CdTa2O6 in Imm2 / PBEsol / volume 12.8 Å³ per atom
Pu₂InK₃S₆ in No. 12 / r2SCAN+rVV10 / volume 25.9 Å³ per atom
C14 Ru₂Lu / r2SCAN / volume 17.0 Å³ per atom
magnesite (magnesium carbonate) in No. 167 / r2SCAN+rVV10 / volume 9.2 Å³ per atom [experiment: volume 9.31 Å³/atom (diffraction)]
PtSrBaI in No. 11 / r2SCAN / volume 35.4 Å³ per atom
GeSi11C2 in R3m / PBEsol / volume 17.3 Å³ per atom
Mn2Ni4SiGe in P4/mmm / r2SCAN (remark: doubtful) / volume 11.7 Å³ per atom
WHfCSi in No. 160 / PBEsol / volume 14.0 Å³ per atom
BiSnAu in No. 215 / r2SCAN / volume 27.2 Å³ per atom
Hg₃CdS₄ in No. 160 / Stillinger-Weber (force field) / volume 25.1 Å³ per atom
Zn₃Au₅ in No. 123 / PET-OMat-S (machine-learned potential) / volume 16.7 Å³ per atom
AgSe in No. 205 / r2SCAN / volume 23.8 Å³ per atom